{"compound": "TlTaS3", "space_group": "Pnma", "method": "r2SCANh", "lattice parameter a [angstrom]": 9.347, "cell length b [angstrom]": 3.518, "lattice parameter c [angstrom]": 14.448, "lab value": "a = 9.228, b = 3.503, c = 14.209 Å (diffraction, on the paper's own axes)"}